tetragonal MgLa2N2I2 (space group I4/mmm)
functional: r2SCAN+rVV10 shifted to the HSE06 gap
ordinary index no at 589 nm (E ⊥ c): 2.55
refractive index along the c axis at 589 nm: 2.60

LiMo2O4 (space group C2/c)
functional: r2SCAN+U shifted to the HSE06 gap
real part of the refractive index for E ∥ b at 589 nm: 2.02
refractive index at 589 nm for light polarized nearly perpendicular to the ab plane: 2.09
refractive index at 589 nm in a direction 7° from the a axis: 2.52

triclinic V3OF11 (space group P1)
functional: r2SCAN+U+rVV10 shifted to the HSE06 gap
refractive index na at 589 nm: 1.75
real part of the refractive index for E ∥ b at 589 nm: 1.76
RI (λ = 589 nm, ⊥ ab plane): 1.89

orthorhombic MnFe3P4O16 (space group Pmn21)
functional: r2SCAN+U shifted to the HSE06 gap
refractive index na at 589 nm: 1.88
real part of the refractive index for E ∥ b at 589 nm: 1.88
refractive index along the c axis at 589 nm: 1.95

NaFeO2 (space group Pna21)
functional: r2SCAN+U shifted to the HSE06 gap
refractive index na at 589 nm: 1.90
real part of the refractive index for E ∥ b at 589 nm: 1.87
refractive index along the c axis at 589 nm: 1.88

orthorhombic C6H2Br2N2O (space group P212121)
functional: r2SCAN+rVV10 shifted to the HSE06 gap
refractive index na at 589 nm: 1.86
real part of the refractive index for E ∥ b at 589 nm: 2.06
refractive index along the c axis at 589 nm: 2.37

orthorhombic CuRb3Ge4 (space group Pmmn)
functional: r2SCAN shifted to the HSE06 gap
refractive index na at 589 nm: 3.33
real part of the refractive index for E ∥ b at 589 nm: 3.11
refractive index along the c axis at 589 nm: 4.34

monoclinic Sc2CaPo4 (space group P2/m)
functional: r2SCAN+rVV10 shifted to the HSE06 gap
principal index of refraction at λ = 589 nm with vibration direction 41° from c: 3.65
refractive index at 589 nm in a direction 24° from the a axis: 4.08
real part of the refractive index for E ∥ b at 589 nm: 4.20

orthorhombic CaScO4B (space group Pnma)
functional: r2SCAN shifted to the HSE06 gap
refractive index na at 589 nm: 1.81
real part of the refractive index for E ∥ b at 589 nm: 1.79
refractive index along the c axis at 589 nm: 1.80

PbTiO3 (space group R-3)
functional: r2SCAN shifted to the HSE06 gap+SOC
ordinary index no at 589 nm (E ⊥ c): 2.34
refractive index along the c axis at 589 nm: 2.24
observed: PbTiO3 (P4mm): refractive index 2.5637 (at 1152 nm, in the basal plane, 298 K), refractive index 2.7744 (at 488 nm, along c, 298 K)

Tl6UO6 (space group R-3)
functional: r2SCAN shifted to the HSE06 gap
ordinary index no at 589 nm (E ⊥ c): 2.67
refractive index along the c axis at 589 nm: 2.60

monoclinic BaP3 (space group C2/m)
functional: r2SCAN+rVV10 shifted to the HSE06 gap
refractive index at 589 nm nearly parallel to a*: 3.31
real part of the refractive index for E ∥ b at 589 nm: 3.61
principal index of refraction at λ = 589 nm with vibration direction 5° from c: 3.82

monoclinic BiLuO4 (space group P2/c)
functional: r2SCAN shifted to the HSE06 gap
real part of the refractive index for E ∥ b at 589 nm: 2.60
principal index of refraction at λ = 589 nm with vibration direction 17° from c: 2.61
refractive index at 589 nm in a direction 15° from the a axis: 2.83

Rb3CuCl5 (space group Ibam)
functional: r2SCAN+rVV10 shifted to the HSE06 gap
refractive index na at 589 nm: 1.72
real part of the refractive index for E ∥ b at 589 nm: 1.72
refractive index along the c axis at 589 nm: 1.78

Ag4SiO4 (space group P42/n)
functional: r2SCAN shifted to the HSE06 gap
ordinary index no at 589 nm (E ⊥ c): 2.39
refractive index along the c axis at 589 nm: 2.36

orthorhombic TcOF3 (space group P212121)
functional: r2SCAN shifted to the HSE06 gap
refractive index na at 589 nm: 2.40
real part of the refractive index for E ∥ b at 589 nm: 2.12
refractive index along the c axis at 589 nm: 2.44

monoclinic ZnBiF5 (space group C2/c)
functional: r2SCAN shifted to the HSE06 gap
refractive index along the c axis at 589 nm: 1.63
real part of the refractive index for E ∥ b at 589 nm: 1.63
index of refraction for 589 nm light polarized perpendicular to the bc-plane: 1.66

triclinic Cu2MnP2O8 (space group P1)
functional: r2SCAN+U shifted to the HSE06 gap
principal index of refraction at λ = 589 nm with vibration direction 48° from c: 1.82
index of refraction at 24° to the b-axis for a wavelength of 589 nm: 1.89
refractive index at 589 nm in a direction 47° from the a axis: 2.18

monoclinic C18H18Cl2N2 (space group P21/c)
functional: r2SCAN+rVV10 shifted to the HSE06 gap
refractive index na at 589 nm: 1.62
real part of the refractive index for E ∥ b at 589 nm: 1.87
RI (λ = 589 nm, ⊥ ab plane): 2.10

trigonal Mo2InAgO8 (space group P-3m1)
functional: r2SCAN shifted to the HSE06 gap
ordinary index no at 589 nm (E ⊥ c): 1.97
refractive index along the c axis at 589 nm: 2.00

trigonal HfMgCl6 (space group P-31c)
functional: r2SCAN+rVV10 shifted to the HSE06 gap
ordinary index no at 589 nm (E ⊥ c): 1.86
refractive index along the c axis at 589 nm: 1.84

rhombohedral GaPb2NaBr6 (space group R3)
functional: r2SCAN+rVV10 shifted to the HSE06 gap
ordinary index no at 589 nm (E ⊥ c): 2.24
refractive index along the c axis at 589 nm: 2.23

RbMgMnCl5 (space group C2/c)
functional: r2SCAN+U+rVV10 shifted to the HSE06 gap
refractive index at 589 nm in a direction 8° from the a axis: 1.67
real part of the refractive index for E ∥ b at 589 nm: 1.69
refractive index at 589 nm for light polarized nearly perpendicular to the ab plane: 1.70

orthorhombic SnBaS2 (space group Pmc21)
functional: r2SCAN+rVV10 shifted to the HSE06 gap
refractive index na at 589 nm: 3.55
real part of the refractive index for E ∥ b at 589 nm: 2.73
refractive index along the c axis at 589 nm: 2.85

trigonal NbCuF6 (space group P-31c)
functional: r2SCAN shifted to the HSE06 gap
ordinary index no at 589 nm (E ⊥ c): 3.82
refractive index along the c axis at 589 nm: 5.15

triclinic C9H15NO2 (space group P1)
functional: r2SCAN+rVV10 shifted to the HSE06 gap
principal index of refraction at λ = 589 nm with vibration direction 35° from c: 1.53
index of refraction at 48° to the b-axis for a wavelength of 589 nm: 1.63
index of refraction at 47° to the b-axis for a wavelength of 589 nm: 1.65

ZnP2 (space group Pna21)
functional: r2SCAN shifted to the HSE06 gap
refractive index na at 589 nm: 3.14
real part of the refractive index for E ∥ b at 589 nm: 3.24
refractive index along the c axis at 589 nm: 3.26
observed: ZnP2 (P41212): refractive index 3.28 (single crystal, at 632.8 nm, in the basal plane, 293 K), refractive index 3.115 (single crystal, at 632.8 nm, along c, 293 K)

trigonal WCs2F6 (space group P-3m1)
functional: r2SCAN+U shifted to the HSE06 gap
ordinary index no at 589 nm (E ⊥ c): 1.62
refractive index along the c axis at 589 nm: 1.59

Rb4(O2)Br3 (space group C2/c)
functional: r2SCAN+rVV10 shifted to the HSE06 gap
index of refraction for 589 nm light polarized perpendicular to the bc-plane: 1.56
real part of the refractive index for E ∥ b at 589 nm: 1.57
refractive index along the c axis at 589 nm: 1.59

monoclinic RbErSeO3Cl2 (space group P21/c)
functional: r2SCAN shifted to the HSE06 gap
principal index of refraction at λ = 589 nm with vibration direction 31° from c: 1.66
real part of the refractive index for E ∥ b at 589 nm: 1.66
refractive index at 589 nm in a direction 16° from the a axis: 1.72

trigonal CaGeSeO6 (space group P-31c)
functional: r2SCAN shifted to the HSE06 gap
ordinary index no at 589 nm (E ⊥ c): 1.86
refractive index along the c axis at 589 nm: 1.81

Ag2Cr3TaS8 (space group Pmna)
functional: r2SCAN shifted to the HSE06 gap
refractive index na at 589 nm: 3.41
real part of the refractive index for E ∥ b at 589 nm: 3.41
refractive index along the c axis at 589 nm: 3.50